Simulation summary

Calculations on monoclinic Ba₂CoSi₂O₇ [C2/c] with r2SCAN+U and HSE06 yield an optical dielectric constant of 2.95, a vibrational part of the static dielectric constant of 6.05, a refractive index of 1.72, a n_max − n_min of 0.025, an optical reflectivity at photon energies below E_g of 0.070 and a high-frequency polarizability α_∞ of 16.9 Å³ per formula unit.
With hybrid DFT (HSE06), we obtain for a hydrogen-for-oxygen substitution in a-Al₄₂.₈₆N₁₄.₂₉O₄₂.₈₆ (remark: this method missed its lab check in oxides; a learned potential made the glass) a SD of vertical charge transition level from E_VBM across defect sites (q: 0 → +1) of 0.37 eV.
Calculations on a-Hf₀.₇₈Y₀.₂₂O₀.₈₁N₀.₇₂ with r2SCAN+rVV10 (remark: a learned potential made the glass) yield a specific heat capacity in the harmonic approximation at 500 K of 0.311 J g⁻¹ K⁻¹ and a specific heat capacity in the harmonic approximation at 600 K of 0.321 J g⁻¹ K⁻¹.
With r2SCAN with HSE06 band edges, we obtain for a lanthanum-for-calcium substitution in CNAS (Ca₃Al₃NbSi₂O₁₄) (remark: further charges may be stable) a no. of unpaired e⁻ (charge +1) of 0.00 and a no. of unpaired e⁻ (charge 0) of 1.
With hybrid DFT (HSE06), we obtain for Na3As-type lithium phosphide (10-11) (terminated by Li over 2 Li, from the bulk band edges) a surface electron affinity (EA) of 1.92 eV.
With DFT (r2SCAN), we obtain for Ti3NbPd [C2/m] a CIE L* of 79, a color coordinate a* of 3, a b* coordinate in CIELAB colour space of 3 and a C*_ab of 4.
Calculations on β-cadmium oxalate (at a temperature of 300 K) with DFT (r2SCAN) yield a median speed of heat-carrying phonons along the highest-κ direction of 3.1 km/s and a median τ_ph (heat carriers, highest-κ direction) of 5.4 ps.
Calculations on conduction-band electrons in gamma-tellurium dioxide [P2₁2₁2₁] with HSE06 + spin-orbit coupling yield a S at carrier concentration 1e+18 cm⁻³ and T = 900 K of -684 μV K⁻¹, a S at carrier concentration 1e+19 cm⁻³ and T = 900 K of -486 μV K⁻¹, a S at carrier concentration 1e+20 cm⁻³ and T = 900 K of -292 μV K⁻¹ and a S at carrier concentration 1e+21 cm⁻³ and T = 900 K of -123 μV K⁻¹.
Calculations on tetragonal MgHgCd₂Se₄ [I-42m] with r2SCAN and r2SCAN+rVV10 yield a wavenumber of the highest-lying longitudinal polar phonon of 302 cm-1.
With r2SCAN+rVV10 with HSE06 band edges, we obtain for a missing selenium atom in orthorhombic Ag₂SnTe₂Se [Cmc2₁] a charge-state transition level (0/1-) referenced to the VBM of 0.11 eV, a charge-state transition level (0/1-) under the CBM of 0.43 eV, a charge-state transition level (1-/2-) referenced to the VBM of 0.22 eV and a charge-state transition level (1-/2-) under the CBM of 0.32 eV.
Calculations on rhombohedral KNbO3 [R3m] (+1.5% uniaxial strain along [1-100]) with DFT (PBEsol) yield an atomic volume of 12.9 A^3/atom. When unstrained KNbO3 (P4mm) is measured, the volume is 12.98 Å³/atom (diffraction).
With DFT (r2SCAN), we obtain for orthorhombic LaPd₆In₆ [Immm] an Im ε_inter at ħω = 0.5 eV of 116, an Im ε_inter at ħω = 0.75 eV of 51, an Im ε_inter at ħω = 1 eV of 32, an Im ε_inter at ħω = 1.25 eV of 25, an Im ε_inter at ħω = 1.5 eV of 21 and an Im ε_inter at ħω = 2 eV of 19.
With r2SCAN + spin-orbit coupling, we obtain for electrons in Pb3Zn3(TeO6)(PO4)2 [P321] a maximum power factor per unit relaxation time (PF/τ) at 300 K of 3.0 ×10¹⁰ W/(m K² s), a maximum power factor per unit relaxation time (PF/τ) at 600 K of 8.1 ×10¹⁰ W/(m K² s) and a maximum power factor per unit relaxation time (PF/τ) at 900 K of 14 ×10¹⁰ W/(m K² s).
Calculations on triclinic C₄H₅Cl₃O₃ [P-1] (at 6 GPa) with MS-PBEl yield a calculated bandgap energy of 4.83 eV.
Calculations on triclinic C₁₀H₆CrO₅ [P-1] with r2SCAN+rVV10 yield a Cr 3d PDOS per atom integrated over occupied states of 5.2, a normalized first moment of the occupied Cr 3d projected density of states about the VBM of -1.32 eV, a H 1s PDOS per atom integrated over occupied states of 0.6, a normalized first moment of the occupied H 1s projected density of states about the VBM of -6.78 eV, a C 2p PDOS per atom integrated over occupied states of 2.5 and a normalized first moment of the occupied C 2p projected density of states about the VBM of -5.64 eV.
With DFT (r2SCAN), we obtain for Sr3Pd4Si2 [C2/m] an Im ε_inter at ħω = 3 eV of 5.4 and an Im ε_inter at ħω = 5 eV of 4.8.
Calculations on LaTa2Al4 [I4/mmm] with DFT (r2SCAN) yield a formation energy per atom of -0.34 eV/atom.
Calculations on KNdCdTe3 [Cmcm] with hybrid DFT (HSE06) (remark: 4f levels left out) yield a calculated bandgap energy of 2.15 eV.
Calculations on a missing oxygen atom in monazite-type bismuth(III) phosphate [P2₁/c] (at (0.41, 0.2, 0.12), Wyckoff 4e, for the growth condition that minimizes the defect's E_f) with r2SCAN with HSE06 band edges (remark: further charges may be stable) yield a ΔH_f (E_F = E_VBM + E_g/2) of 0.43 eV.
Calculations on a fluorine-for-oxygen substitution in a-O₇₅W₂₅ (averaged over sites) with hybrid DFT (HSE06) (remark: this method failed its lab check; a learned potential made the glass) yield a charge-state transition level (1+/0) referenced to the VBM of 3.45 eV and a charge-state transition level (1+/0) under the CBM of 0.31 eV.
With PBE0, we obtain for a defect pair of a carbon-for-aluminum substitution and a silicon-for-aluminum substitution in alpha-aluminum oxide (remark: C_Al–Si_Al(-2) has rearranged away from the named sites; the host may rearrange around C_Al–Si_Al(-2); the host may rearrange around C_Al(-3)) an association energy (C_Al³⁻ + Si_Al¹⁺ -> (C_Al–Si_Al)²⁻, positive = bound) of 1.91 eV.
Calculations on Y2Rh6SiB [Fm-3m] with DFT (r2SCAN) yield a formation energy per atom of -0.79 eV/atom.
Calculations on a self-trapped hole in Li3NbO4 [I-43m] with DFT (r2SCAN) yield an energy gain of the trapped state over the delocalized state of 0.74 eV, a trap level above the valence band edge of 1.85 eV, a lattice distortion energy of 1.11 eV and a hopping barrier of 0.35 eV.
Calculations on Ag6TeF12 [R-3] with DFT (r2SCAN) yield a C11 of 68.1 GPa, a C12 of 50.8 GPa, a C13 of 50.2 GPa, a C33 of 90.5 GPa, a C44 of 10.4 GPa and a C14 of 0.1 GPa.